First-principles data

Q: What does DFT (r2SCAN) give for LaCmO$_{2}$Cl$_{2}$ (space group #99)?
A: The CBM effective mass is 1.10 m_0.

Task: estimate the r2SCAN and HSE06 result for Y$_{4}$MnS$_{7}$ (space group #8).
Answer: centre of the most intense infrared absorption band 209 1/cm, intensity of the strongest IR band 1389 km/mol, total infrared intensity 6930 km/mol and highest longitudinal-optic (LO) polar mode frequency 355 1/cm

Task: estimate the DFT (r2SCAN) result for TmAlGe (space group #63).
Answer: thulium 5d density of states at the Fermi energy per eV per thulium atom 0.34, aluminum 3p density of states at the Fermi energy per eV per aluminum atom 0.087, germanium 4s density of states at the Fermi energy per eV per germanium atom 0.017 and germanium 4p density of states at the Fermi energy per eV per germanium atom 0.21

Task: estimate the r2SCAN+rVV10 result for amorphous gallium zinc indium tin oxide (Ga$_{0.66}$Zn$_{0.18}$In$_{0.08}$Sn$_{0.08}$O$_{1.45}$) (remark: a learned potential made the glass).
Answer: harmonic specific heat at 100 K 0.199 J/(g K), harmonic specific heat at 150 K 0.293 J/(g K), harmonic specific heat at 200 K 0.366 J/(g K), harmonic specific heat at 250 K 0.421 J/(g K), harmonic specific heat at 300 K 0.463 J/(g K) and harmonic specific heat at 400 K 0.516 J/(g K)

Task: estimate the hybrid DFT (HSE06) result for IrRhHgGa (space group #216).
Answer: wavenumber of the lowest-lying optical phonon at the Brillouin zone centre (negative if imaginary) 132.7 1/cm

Q: What does DFT (r2SCAN) give for amorphous zirconium tantalum oxide (Zr$_{0.93}$Ta$_{0.07}$O$_{2.035}$) (remark: a learned potential made the glass)?
A: The ε$_{s}$ is 24.382.

Q: What does hybrid DFT (HSE06) give for Li2NdErSe4 (space group P2/m) (remark: 4f levels left out)?
A: The calculated smallest direct gap is 2.22 eV.

Task: estimate the DFT (r2SCAN) result for LaCuMg$_{2}$S$_{4}$ (space group #63).
Answer: VB1–VB2 splitting 0.01 eV

Task: estimate the DFT (PBEsol) result for Ca$_{2}$NiN$_{2}$ (space group #12) (-0.5% [010] uniaxial strain).
Answer: average DOS within approximately ±0.2 eV of the Fermi level 0.406 states/eV per atom, elastic strain energy 0.215 meV atom⁻¹ and uniaxial stress (tension positive) -0.899 GPa

Q: What does DFT (r2SCAN) give for BaSr$_{6}$Ca$_{6}$ (space group #191)?
A: The magnetization M is 0.00 Bohr magnetons per atom.

Task: estimate the DFT (r2SCAN) result for a (11$\bar{2}$0)-oriented surface of Co$_{4}$Pt$_{2}$Cu (space group #166) (film thickness 6.5 Å).
Answer: work function Φ 4.68 eV

Q: What does r2SCAN+rVV10 give for Rb$_{2}$ZrAs$_{2}$S$_{6}$ (space group #147)?
A: The root mean square atomic displacement (S, ∥ c, 298 K) is 0.140 angstrom and the r.m.s. amplitude of thermal vibration of S transverse to the c-axis at T = 298 K is 0.142 angstrom.

Task: estimate the DFT (r2SCAN) result for YbSi2 (space group P6/mmm).
Answer: hyperbolic spectral bandwidth Δ(ħω) 0.00 eV and average imaginary part of the interband relative permittivity (800–2500 nm) 54

Q: What does r2SCAN+U give for Bi$_{17}$W$_{3}$O$_{34}$ (space group #1)?
A: The ∂E$_{g}$/∂p is -26.6 meV/GPa, the calculated volume deformation potential of the band gap a$_{V}$ is 1.31 eV, the calculated logarithmic volume derivative of the minimum direct bandgap is 1.24 eV and the inverse volume compressibility is 49.3 GPa.

Task: estimate the DFT (r2SCAN) result for Y$_{4}$Mg$_{3}$Cd (space group #123).
Answer: reflectivity at 450 nm 53 %, reflectivity at 550 nm 52 %, reflectivity at 633 nm 52 % and reflectivity at 650 nm 53 %

Q: What does r2SCAN+rVV10 give for K$_{2}$SnAs$_{2}$S$_{6}$ (space group #147)?
A: The ∂E$_{g}$/∂p is 99.2 meV/GPa, the calculated volume deformation potential of the band gap a$_{V}$ is -3.17 eV, the calculated logarithmic volume derivative of the minimum direct bandgap is -3.40 eV and the inverse volume compressibility is 31.9 GPa.

Task: estimate the hybrid DFT (HSE06) result for CrAs2Se6 (space group R3) (+1.6% biaxial strain in the (0001) plane).
Answer: largest local magnetic moment (spin contribution) 3.017 Bohr magnetons

Task: estimate the DD-RSH-CAM result for the point defect $\mathrm{V_{N}}$ in C$_{4}$H$_{6}$N$_{8}$S$_{2}$ (space group #14) (remark: further charges may be stable).
Answer: (0/+) donor level above the valence band 0.20 eV, (0/+) donor level below the conduction band 6.18 eV, (-/0) acceptor level above the valence band 5.12 eV and (-/0) acceptor level below the conduction band 1.26 eV

Q: What does MACE-MPA-0+D3(BJ) (machine-learned potential) give for LaPtI (space group #164) (ε$_{biax}$ = +2.25% in the (0001) plane, all other strains zero)?
A: The wavenumber of the lowest-lying optical phonon at the Brillouin zone centre (negative if imaginary) is 32.30 1/cm.

Task: estimate the dielectric-dependent PBE0 result for amorphous Hf$_{0.6}$Al$_{0.4}$O$_{1.8}$/monolayer MoTe$_{2}$ (remark: a learned potential made the glass; this method failed its lab check).
Answer: calculated insulator band gap 6.584 eV

Q: What does DFT (r2SCAN) give for holmium gallium garnet (space group #230)?
A: The single-axis rms displacement u$_{rms}$ (Ho, 298 K) is 0.062 angstrom, the single-axis rms displacement u$_{rms}$ (Ga, 298 K) is 0.061 angstrom and the single-axis rms displacement u$_{rms}$ (O, 298 K) is 0.070 angstrom.

Q: What does r2SCAN+rVV10 give for V$_{3}$B$_{4}$(001) on a SnF$_{3}$(100) substrate?
A: The shortest interfacial contact distance is 1.90 angstrom and the interfacial dipole is -0.63 eV.

Q: What does DFT (r2SCAN) give for Hf$_{2}$N$_{2}$Te (space group #164)?
A: The Fermi-level DOS including spin-orbit effects is 0.09 per eV per atom.

Task: estimate the vdW-DF3-opt2 result for 1T-titanium diselenide.
Answer: atomic volume 21.2 Å³/atom
Measurements on it find a volume of 21.60 Å³/atom (diffraction).

Q: What does r2SCAN+U give for Na$_{2}$ZnNiF$_{6}$ (space group #14)?
A: The energy above the convex hull is 2 meV atom⁻¹ and the calculated density is 4.13 g cm⁻³.

Q: What does DFT (r2SCAN) give for a (21$\bar{3}$4)-oriented surface of Sr$_{3}$RuO$_{6}$ (space group #148) (top layer Sr, then SrO$_{6}$, Sr and 2 Ru)?
A: The work function Φ is 4.15 eV.

Task: estimate the DFT (r2SCAN) result for Mo$_{2}$NiRh (space group #59).
Answer: unscreened plasma frequency 5.19 eV, Fermi-surface rms average of v$_{F}$ 4.71 ×10⁵ m/s, ρ$_{0}$ × λ 9.26 ×10⁻¹⁶ Ω m², smallest principal plasma frequency 4.45 eV, max. plasma freq. 6.04 eV and resistivity × MFP along the best axis 7.30 ×10⁻¹⁶ Ω m²

Q: What does r2SCAN+rVV10 give for Ba$_{7}$Bi$_{3}$O$_{2}$ (space group #139)?
A: The modulus of rigidity (G) is 19.1 GPa, the Young's modulus is 49.2 GPa, the Poisson ratio (ν) is 0.28, the calculated density is 6.44 g cm⁻³, the inverse volume compressibility is 37.6 GPa and the universal anisotropic index is 0.17.

Q: What does DFT (r2SCAN) give for Na3LiAg4F8 (space group C2/m)?
A: The E$_{f}$ is -2.06 eV/atom.

Q: What does r2SCAN with spin–orbit coupling give for mobile electrons in RuGa$_{2}$ (space group #70) (remark: The undoped crystal's own electrons and holes change the coefficient by 10 μV/K or more up to 10¹⁸ per cm³ at 300 K, up to 10²⁰ at 600 K and up to 10²⁰ at 900 K, and the second set's often at heavier doping and lower temperature too. Those values, of which some even have their sign reversed, hang on the gap, and on giving electrons and holes the same relaxation time. HSE06 gives these bands a gap of 0.59 eV)?
A: The S at carrier concentration 1e+18 cm⁻³ and T = 300 K is -505 uV/K, the S at carrier concentration 1e+19 cm⁻³ and T = 300 K is -463 uV/K, the S at carrier concentration 1e+20 cm⁻³ and T = 300 K is -270 uV/K and the S at carrier concentration 1e+21 cm⁻³ and T = 300 K is -104 uV/K.

Task: estimate the r2SCAN+U result for CsCrPuCl$_{6}$ (space group #5).
Answer: magnetization M 0.00 Bohr magnetons per atom

Task: estimate the DFT (r2SCAN) result for Zr$_{2}$RuZn (space group #123).
Answer: E$_{f}$ -0.49 eV/atom